{"formula": "CoRh", "sg": "P-6m2", "xc": "r2SCAN meta-GGA", "site-resolved magnetic moment (Co) [μB]": 2.18, "site-resolved magnetic moment (Rh) [μB]": 0.73}
{"formula": "raspite (PbWO4)", "sg": "P21/c", "xc": "HSE06 hybrid DFT", "calculated bandgap [eV]": 3.88, "measured": "optical gap = 3.75 eV (6 K, exciton band from reflectance with Kramers-Kronig analysis)"}